HfMgO$_{4}$Rb$_{2}$ (Pnnm) by r²SCAN -> bulk modulus B$_{0}$ 99 GPa
Ca$_{2}$Ga$_{6}$Pt (P$\bar{3}$m1) by r²SCAN -> bulk modulus B$_{0}$ 75 GPa
Ag2Cu (P3m1), Au substituting for Ag (site 6 of 6), 1 in 24 by HSE06 -> density of states within about 0.4 eV of the Fermi energy 0.226 states/eV per atom
PtNiSi (P3m1) by MACE-MPA-0 (machine-learned potential) -> lowest ω$_{opt}$(Γ) (< 0 if imaginary) 88.78 1/cm
Hf$_{2}$O$_{6}$PbSr (Imm2), -0.75% equibiaxial strain in (100) by r²SCAN -> energy at which optical absorption first reaches 10 per micrometre 4.422 eV, R at 589 nm 15.20 %, index of refraction at 589 nm 2.278, extinction coefficient k at 589 nm 0.000, index of refraction at 193 nm 2.619, extinction coefficient k at 193 nm 1.327
MnNi7 (Fm-3m) by PBEsol+DMFT -> largest local d moment surviving at long times in the paramagnet 3.530 μB, maximum equal-time d-shell moment 3.688 μB
C$_{10}$H$_{10}$Cl$_{4}$I$_{2}$N$_{2}$O$_{2}$U (C2/m) by r2SCAN+rVV10 -> average Bader volume of N 12.8 Å^3, average Bader volume of H 5.1 Å^3, average Bader volume of U 16.0 Å^3, average Bader volume of C 10.6 Å^3, average Bader volume of O 18.9 Å^3, average Bader volume of I 45.5 Å^3
tetragonal perovskite BaO$_{3}$Pb by HSE06 -> mean atomic volume 15.5 Å³/atom; vs expt.: BaO3Pb (C2/m): volume = 15.47 Å³/atom (diffraction)
AlGa$_{2}$La$_{3}$O$_{9}$ (P$\bar{3}$m1), holes by r2SCAN+SOC -> thermopower at 900 K for a doping level of 1e+18 cm⁻³ 895 uV/K, thermopower at 900 K for a doping level of 1e+19 cm⁻³ 697 uV/K, thermopower at 900 K for a doping level of 1e+20 cm⁻³ 499 uV/K, thermopower at 900 K for a doping level of 1e+21 cm⁻³ 302 uV/K
a-Zn$_{20}$Sn$_{20}$O$_{60}$, V$_\text{O}$, averaged over sites, E$_{F}$ = E$_{VBM}$, relative to O$_{2}$ molecules by HSE06 (remark: this method failed its lab check; a learned potential made the glass) -> E$_{f}$ (q = +2) -2.02 eV, E$_{f}$ (q = +1) 0.73 eV, E$_{f}$ (q = 0) 2.92 eV
CGaTiV (P$\bar{6}$m2) by r²SCAN -> Drude plasma frequency 2.93 eV, √⟨v_F²⟩ 2.95 ×10⁵ m/s, product of electrical resistivity ρ and carrier mean free path λ 19.6 ×10⁻¹⁶ Ω m², minimum plasma frequency 2.29 eV, largest principal plasma frequency 3.21 eV, ρλ along the most favorable axis 17.9 ×10⁻¹⁶ Ω m²
Ag$_{2}$BaO$_{8}$Sr (P1), at the lattice parameters of BaSrCu$_{2}$O$_{8}$ by HSE06 -> theoretical electronic band gap 2.19 eV